When Cu$_{2}$MgGeTe$_{4}$ (I$\bar{4}$2m) is calculated with r²SCAN+rVV10 and r²SCAN (remark: signs depend on the cell's orientation), the piezoelectric strain constant d14 is 0.4 pC/N and the piezoelectric strain constant d36 is 1.6 pC/N.

We ran MACE-MPA-0+D3(BJ) (machine-learned potential) on ordered CaZn$_{1.5}$Cd$_{0.5}$Se$_{2}$Te (P1) and found that its wavenumber of the lowest-lying optical phonon at the Brillouin zone centre (negative if imaginary) is 45.00 1/cm.

We ran r2SCAN meta-GGA on Re$_{7}$CN$_{2}$ (P$\bar{3}$m1) and found that its bulk modulus is 419 GPa.

We ran r²SCAN+SOC on hole transport in ZnInGaTe$_{4}$ (I$\bar{4}$) and found that its S (900 K, doping 1e+18 cm⁻³) is 636 μV K⁻¹, its S (900 K, doping 1e+19 cm⁻³) is 442 μV K⁻¹, its S (900 K, doping 1e+20 cm⁻³) is 255 μV K⁻¹ and its S (900 K, doping 1e+21 cm⁻³) is 102 μV K⁻¹.

We ran r2SCAN meta-GGA on Cu2Al2TeSe3 (C2) (at 600 K) and found that its a-axis κ$_{ph}$ within one 100 nm crystallite is 1.5 W/m·K, its grain-interior phonon thermal conductivity parallel to b at 100 nm grain size is 1.5 W/m·K and its phonon thermal conductivity in the c direction inside one 100 nm grain is 1.4 W/m·K.

We ran r²SCAN+SOC on RhSnSbO$_{6}$ (P4$_{2}$nm) (remark: The undoped crystal's own electrons and holes change the coefficient by 10 μV/K or more up to 10¹⁸ per cm³ at 900 K, and the second set's often at heavier doping and lower temperature too. Those values hang on the gap, and on giving electrons and holes the same relaxation time. r2SCAN usually makes a gap too narrow. HSE06 gives these bands a gap of 2.65 eV; The holes are so heavy that they may hop rather than move in bands, which the calculation assumes) and found that its 900 K thermoelectric power (TEP) without doping is -722 μV K⁻¹.

When SrPtIn4 (Pmma) is calculated with r2SCAN meta-GGA, the Sr 4d partial density of states at the Fermi level per eV per Sr atom is 0.25, the Pt 5d partial density of states at the Fermi level per eV per Pt atom is 0.29, the In 5s partial density of states at the Fermi level per eV per In atom is 0.14 and the In 5p partial density of states at the Fermi level per eV per In atom is 0.21.

When Cd2Sn2As2BiSb (C2) (+2.4% uniaxial strain along [100], other dimensions held) is calculated with r2SCAN meta-GGA, the wavenumber of the lowest-lying optical phonon at the Brillouin zone centre (negative if imaginary) is 35.98 1/cm.

In experiments on PdSe2 (orthorhombic puckered pentagonal layered, Pbca), the highest zone-centre phonon is 271.5 cm⁻¹ (300 K, Raman). We ran r2SCAN meta-GGA on PdSe2 (C2/c) (remark: without LO-TO splitting) and found that its highest phonon wavenumber at q = 0 (without LO–TO splitting) is 231 1/cm.

When the (11$\bar{2}$0) surface plane of lithium peroxide (P$\bar{6}$m2) (7.8 Å thick film) is calculated with r2SCAN meta-GGA, the E$_{vac}$ − E$_{VBM}$ is 4.10 eV.

We ran r2SCAN meta-GGA on HoPt$_{7}$Ge$_{2}$ (I4/mmm) and found that its volume per atom is 16.7 Å^3/atom.

When the point defect $\mathrm{Ga_{i}}$ in ordered Mg$_{0.25}$Hg$_{0.5}$Cd$_{0.25}$S (I$\bar{4}$2m) is calculated with a hydrogen-like model (on r²SCAN+rVV10's band mass) (remark: a hydrogen-like estimate), the donor ionisation energy (E$_{C}$ − E$_{D}$) is 0.01 eV and the deepest defect level measured from the nearest band edge is 0.11 eV.

We ran HSE06+SOC on conduction-band electrons in CuC$_{3}$N$_{3}$H$_{4}$Br (P$\bar{1}$) and found that its peak thermoelectric power factor per relaxation time at 300 K is 13 ×10¹⁰ W/(m K² s), its peak thermoelectric power factor per relaxation time at 600 K is 17 ×10¹⁰ W/(m K² s) and its peak thermoelectric power factor per relaxation time at 900 K is 18 ×10¹⁰ W/(m K² s).

We ran r²SCAN+rVV10 on Tl$_{2}$CdSe$_{4}$ (I$\bar{4}$) and found that its E_above_hull is 42 meV atom⁻¹, its cohesion energy is 2.78 eV per atom, its ρ is 6.78 g/cc and its spin-orbit-corrected formation energy per atom is -0.374 eV per atom.

We ran HSE06 hybrid DFT on Na3CrV2S6 (C2/m) and found that its theoretical VBM–CBM gap is 1.74 eV.

When zirconium nitride fluoride (P2$_{1}$/c) is calculated with r2SCAN meta-GGA, the electron Fröhlich parameter α$_{e}$ is 2.15, the polaron binding energy E$_{pol}$ (electron) is 164 meV, the electron polaron effective mass is 1.8 m_e and the mean polar LO phonon energy is 75 meV.

We ran r²SCAN+rVV10 on the (01-13) surface of CoTe2 (P-3m1) (ending in Te over Co) and found that its outward shift δz of outer Te atoms with respect to mid-slab is 0.02 Å.

When LiTl$_{3}$U$_{3}$S$_{8}$ (R$\bar{3}$m) is calculated with r²SCAN+rVV10, the E_above_hull is 50 meV atom⁻¹, the cohesion energy is 4.76 eV per atom, the ρ is 6.52 g/cc and the spin-orbit-corrected formation energy per atom is -1.308 eV per atom.

When Tl8USe6 (#148) is calculated with r²SCAN+rVV10, the E_above_hull is 27 meV atom⁻¹, the cohesion energy is 3.39 eV per atom, the ρ is 8.23 g/cc and the spin-orbit-corrected formation energy per atom is -0.596 eV per atom.

When CdSiN$_{2}$ (Pna2$_{1}$) is calculated with r2SCAN meta-GGA, the elastic shear modulus is 96.8 GPa, the tensile modulus is 248 GPa, the negative ratio of transverse to axial strain is 0.28, the ρ is 5.90 g/cc, the B is 190 GPa and the A^U is 0.26.

We ran GGA-PBEsol on the point defect $\mathrm{Nb_{Zr}}$ (next to 6 P) in Zr$_{4}$P$_{3}$S (R$\bar{3}$m) (1 out of 16) (remark: doubtful: the cells may differ in a second way, such as a distortion that only some of them made, so their differences needn't come from the stated change) and found that its density of electronic states g(E) within roughly 0.4 eV on either side of the Fermi level is 0.446 states/eV per atom.

We ran r²SCAN with HSE06 band edges on the point defect $\mathrm{Sb_{i}}$ in CaCuSb (P6$_{3}$/mmc) (remark: further charges may be stable) and found that its charge-state transition level (−/0) referenced to the VBM is 0.01 eV and its charge-state transition level (−/0) under the CBM is 0.29 eV.

As measured, ScAu2Al (Fm-3m) has an electron–phonon coupling constant of 0.77 (by McMillan's formula, inverted McMillan formula from Tc and the Debye temperature) and a superconducting temperature of 4.95 K (from the heat capacity, on a polycrystal). When ScAu2Al (Fm-3m) is calculated with r2SCAN meta-GGA, the electron-phonon coupling parameter λ$_{ep}$ is 1.37, the Σλ_ν/λ for the three lowest phonon branches (ν = 1–3) is 77 %, the superconducting critical temperature T$_{c}$ is 4.9 K, the anisotropic T$_{c}$ is 5.1 K, the McMillan superconducting critical temperature is 5.0 K and the Allen–Dynes T$_{c}$ is 5.5 K.

When Cu2NpCl6 (P21/c) is calculated with r²SCAN+U+rVV10, the J$_{s}$ is 0.16 T.

When zirconium nickel tin (Cmcm) is calculated with r²SCAN+D3(BJ), the density of electronic states g(E) within roughly 0.2 eV on either side of the Fermi level is 0.716 states/eV per atom.

When Sc5MgCu4 (P4/mmm) is calculated with r2SCAN meta-GGA, the average QTAIM atomic volume of Sc is 12.8 Å³, the average QTAIM atomic volume of Mg is 24.0 Å³ and the average QTAIM atomic volume of Cu is 23.8 Å³.

We ran r2SCAN meta-GGA on Cu$_{37}$Ga$_{9}$Si$_{6}$ (P3) and found that its ρ is 8.14 g/cc, its energy relative to the most stable decomposition products is 59 meV atom⁻¹, its cohesion energy is 3.84 eV per atom and its density of states at the Fermi level is 0.22 per eV per atom.

When MnGeO3 (Pbca) is calculated with DFT-LDA, the theoretical E$_{g}$ (direct) is 0.15 eV.

We ran r²SCAN+rVV10 on LaSbS (P4/nmm) and found that its D(E$_{F}$) with spin-orbit interaction is 0.09 per eV per atom.

We ran r2SCAN meta-GGA on Y$_{4}$Mg$_{3}$Pd (P4/mmm) and found that its shortest Y–Pd distance is 3.07 Å and its shortest Y–Mg distance is 3.26 Å.

We ran r2SCAN meta-GGA on Ba$_{2}$Pt$_{6}$GeB (R$\bar{3}$m) and found that its R at λ = 450 nm is 51 %, its R at λ = 550 nm is 53 %, its R at λ = 633 nm is 54 % and its R at λ = 650 nm is 54 %.

We ran r2SCAN meta-GGA on the (100) surface plane of Gd$_{3}$ONSe$_{2}$ (C2/m) (terminated by Se over Gd) and found that its local magnetic moment of the topmost Gd atoms is 6.83 Bohr magnetons.